First-principles data

When orthorhombic TaNbN<sub>2</sub> (Imm2) ((1,1) superlattice) is calculated with PBE, the directionally averaged hole effective mass (harmonic mean) is 0.178 m0.
When CaSn2Ge2 (P-3m1) is calculated with MACE-MPA-0 (machine-learned potential), the lowest zone-center optical phonon frequency (negative if imaginary) is 56.99 cm^-1.
We ran HSE06 on tetragonal LiMgP (P4/nmm) and found that its theoretical electronic band gap is 2.2 eV. In experiments on LiMgP (F-43m), the band gap is 2.43 eV (optical).
We ran PET-OMAD-S+D3(BJ) (machine-learned potential) on an atomically thin sheet of monoclinic Mo<sub>2</sub>S<sub>3</sub>Se (C2/m) (1-layer) and found that its cleaving energy is 0.9 J m⁻².
When monoclinic SrLu<sub>2</sub>Te<sub>4</sub> (C2/m) is calculated with r2SCAN+rVV10, the total magnetic moment per atom is 0.0 Bohr magnetons per atom.
When rock-salt PbTe (Fm-3m) is calculated with PBEsol (remark: without LO-TO splitting), the highest Γ-point phonon frequency is 45 cm^-1. Measurements on it find a highest zone-centre phonon of 18 cm⁻¹ (rock salt, 5 K, optical spectroscopy).
When an atomically thin sheet of Ge<sub>2</sub>SSe (in-plane strain: +2%, biaxial) is calculated with PET-MAD-S 1.6 (machine-learned potential) (remark: doubtful: it relaxed to a cell whose proportions differ from the given one's by over 8%), the lowest zone-center optical phonon frequency (negative if imaginary) is 37.65 cm^-1.
When ThNCl (P4/nmm) is calculated with HSE06, the theoretical electronic band gap is 3.5 eV. Experimentally, it has a band gap of 3.79 eV (UV-vis diffuse reflectance).
We ran HSEsol on orthorhombic In<sub>2</sub>IBr (Amm2) and found that its E<sub>f</sub> is -0.6 eV/atom.
We ran HSE06 on orthorhombic Rb<sub>2</sub>PtTe<sub>2</sub> (Immm) and found that its theoretical electronic band gap is 1.7 eV.
We ran HSE06 on orthorhombic Ba<sub>2</sub>ScAlTe<sub>2</sub>Se<sub>3</sub> (Cmc2<sub>1</sub>) and found that its theoretical smallest direct gap is 1.66 eV.
We ran r2SCAN+rVV10 on monoclinic Na<sub>2</sub>AgVSe<sub>4</sub> (Pc) and found that its E<sub>f</sub> is -0.8 eV/atom.